DFT results

Hf3Rh2PdAl3 (P-62m, hexagonal) was studied in PBEsol, where its bulk modulus equals 160 GPa.
Al4AsSb3 (Pmm2, orthorhombic) was studied in PBEsol, where its bulk modulus equals 57 GPa.
Bi6S2Te7 (C2/m, monoclinic) was studied in MACE-MPA-0+D3(BJ) (machine-learned potential), where its bulk modulus equals 37 GPa.
Within PBEsol, Sc2In2O (R-3m, rhombohedral) is found to have a bulk modulus of 90 GPa.
Within r2SCAN+U+rVV10, Cs2WBr6 (Fm-3m, cubic) is found to have a bulk modulus of 16 GPa.
Within r2SCAN+U, K2Mn2O3 (P21/c) is found to have a bulk modulus of 68 GPa.
BiTeSe4 (P2/m, monoclinic) was studied in r2SCAN+rVV10, where its bulk modulus equals 36 GPa.
Within r2SCAN, PdCu2Te (I4/mmm) is found to have a bulk modulus of 30 GPa.
Within PBEsol, Ag5InSb (P4/mmm, tetragonal) is found to have a bulk modulus of 84 GPa.
Within LDA, YNi2B2C (I4/mmm, tetragonal) is found to have a bulk modulus of 214 GPa. As measured, YNi2B2C (I4/mmm) has a bulk modulus of 180 GPa (body-centred tetragonal borocarbide, single crystal, resonant ultrasound spectroscopy).
Within r2SCAN, PmMg (Pm-3m, cubic) is found to have a bulk modulus of 39 GPa.
Within r2SCAN+rVV10, Sr2AuP (P2_1/m, monoclinic) is found to have a bulk modulus of 48 GPa.